DFT results

## Y2Au4Ga3Ge (space group P-4m2)
r²SCAN results
bulk resistivity times mean free path along the axis where the product is largest: 15.0 ×10⁻¹⁶ Ω m²

## orthorhombic MgSnAsP (space group I2_12_12_1)
r²SCAN+rVV10 and r²SCAN results
electron–LO-phonon coupling constant α_e: 0.170
binding energy of the electron polaron: 6.5 meV
conduction-band polaron mass: 0.13 m0
Fröhlich electron-phonon coupling parameter for holes: 0.333
hole polaron binding energy: 13 meV
mean energy of the longitudinal polar phonons: 38 meV

## P-6m2 WC (11-20) with a P4_2/nmc ZrO2 (100) (distorted by relaxation) overlayer
r²SCAN+rVV10 results
remark: this method missed its lab check
bulk static ε_r of the film material along the surface normal: 65.0
bulk high-frequency dielectric constant of the film material along the film normal: 5.29

## P4/nmm LiOH(001) on F-43m ZnSe(100)
r²SCAN+rVV10 results
W_sep: 0.376 J m⁻²
shortest nearest-neighbor distance across the interface: 2.16 Å
interface dipole barrier: -2.27 eV

## tetragonal Sc4NiPt2 (space group I4/mmm)
r²SCAN results
calculated band gap E_g: 0.0 eV

## hexagonal FeTe (space group P6_3/mmc)
r²SCAN results
cell volume per atom: 20 Å³/atom
measured: volume 17.67 Å³/atom (diffraction)

## Cs2RbScF6, thin film exposing the (110) face, thickness t ≈ 13 Å (ordered-cell indices), Br substitution at the outermost F sites
GGA-PBEsol results
IP: 4.8 eV

## triclinic C15H17FN2O2 (space group P-1)
r²SCAN+rVV10 results
formation energy from the elements: -0.2 eV/atom

## tetragonal Zr4Fe4Si7 (space group I4/mmm)
r²SCAN results
formation energy from the elements: -0.7 eV/atom

## orthorhombic SrCa2Te3 (space group Immm)
r²SCAN+rVV10 results
rigidity modulus: 25.6 GPa
Young's modulus: 63.3 GPa
transverse contraction ratio: 0.23
D_calc: 4.53 g/cm³
incompressibility K: 39.7 GPa
universal anisotropic index: 0.70

## monoclinic BaCuZn (space group C2/m)
r²SCAN results
bulk resistivity times mean free path along the axis where the product is largest: 37.5 ×10⁻¹⁶ Ω m²

## orthorhombic TlIn4I5 (space group Immm)
HSE results
remark: doubtful
m_e*: 0.29 m0

## In0.489Al0.511Sb (space group F-43m), randomly mixed alloy
HSE results
calculated E_gap with SO coupling: 1.10 eV
calculated bowing constant of the band gap: 0.20 eV

## tetragonal Ba3Sr (space group P4/mmm)
r²SCAN results
hyperbolic bandwidth: 0.00 eV
average interband contribution to Im(ε) in the 800–2500 nm range: 21

## Ca2LaPt2PdCd3 (space group Amm2)
GGA-PBEsol results
cell volume per atom: 22 Å³/atom

## monoclinic Pb4Ge7C5 (space group Pm), at 10 gigapascals
r²SCAN results
longest C–neighbour distance in the first coordination sphere: 1.995 Å
volumetric strain: -13.47 %

## BaCuN (space group C2/c)
r²SCAN results
remark: doubtful
formation energy from the elements: -0.5 eV/atom

## monoclinic MgBe2S3 (space group Cc)
r²SCAN results
rms vibrational amplitude of S in the a direction at 298 K: 0.083 Å
√⟨u_b²⟩ of S at 298 K: 0.081 Å
root-mean-square displacement of sulfur along the c axis at 298 K: 0.085 Å

## rhombohedral HgCd4S5 (space group R3m), (11-20) slab, HgCd4S5 termination above HgCd4S5, from the bulk band edges
r²SCAN+rVV10 results
surface electron affinity (EA): 5.2 eV

## rhombohedral Sr2TeI2 (space group R-3m)
r²SCAN+D3(BJ) results
m_h* (harmonic average over directions): 0.684 m0
arithmetic mean of the Voigt and Reuss shear moduli: 9.23 GPa
VRH Young's modulus: 23.29 GPa
second-order elastic constant C11: 37.15 GPa
second-order elastic constant C12: 10.03 GPa

## hexagonal Gd6NiTe2 (space group P-62m)
r²SCAN+rVV10 results
remark: without LO-TO splitting
highest phonon wavenumber at q = 0 (without LO–TO splitting): 143 cm^-1

## cubic Fr2NaTlF6 (space group Fm-3m)
GGA-PBEsol results
arithmetic mean of the Voigt and Reuss shear moduli: 17.85 GPa
VRH Young's modulus: 45.80 GPa
second-order elastic constant C11: 56.90 GPa
second-order elastic constant C12: 24.39 GPa

## orthorhombic ScMg2Ir (space group Cmcm)
r²SCAN results
bulk modulus B: 86 GPa

## SrO3 (space group Aea2)
r²SCAN+D4 results
wavenumber of the lowest-lying optical phonon at the Brillouin zone centre (negative if imaginary): 63.44 cm^-1
mean clamped-ion dielectric constant: 2.869
long-wavelength refractive index n_∞ averaged over polarisation directions: 1.694

## triclinic Li2InVF6 (space group P1)
r²SCAN+U results
In 5s electron count per atom (filled states): 1.8
normalized first moment of the occupied In 5s projected density of states about the VBM: -1.77 eV
In 5p electron count per atom (filled states): 0.4
normalized first moment of the occupied In 5p projected density of states about the VBM: -4.95 eV
V 3d electron count per atom (filled states): 2.9
normalized first moment of the occupied V 3d projected density of states about the VBM: -2.42 eV

## Im-3m Li(110) on I4/mmm MoSi2(101), fit 3
r²SCAN+rVV10 results
W_sep: 2.32 J m⁻²
shortest nearest-neighbor distance across the interface: 2.50 Å
work function difference (Li minus MoSi2): -1.88 eV

## KS (space group Fm-3m)
r²SCAN results
cell volume per atom: 33 Å³/atom

## cubic TaFe (space group Pm-3m)
r²SCAN results
density of states at the Fermi energy: 0.60 per eV per atom

## NaTlGeO4 (space group Pnma)
r²SCAN results
mean Bader charge on sodium atoms: 0.88 e
mean Bader charge on thallium atoms: 1.70 e
mean Bader charge on germanium atoms: 2.40 e
mean Bader charge on oxygen atoms: -1.24 e

## cubic AgBiS2 (space group Fd-3m)
r²SCAN+rVV10 results
D_calc: 7.20 g/cm³
energy above the lowest-energy combination of other phases: 5 meV per atom
cohesive energy per atom: 3.29 eV/atom
measured: AgBiS2 (matildite, P-3m1): density 6.9 g/cm³

## NaLiMgSiTe4 (space group I-4)
r²SCAN results
formation energy from the elements: -0.8 eV/atom

## lapieite (CuNiSbS3)
r²SCAN+rVV10 results
cell volume per atom: 18 Å³/atom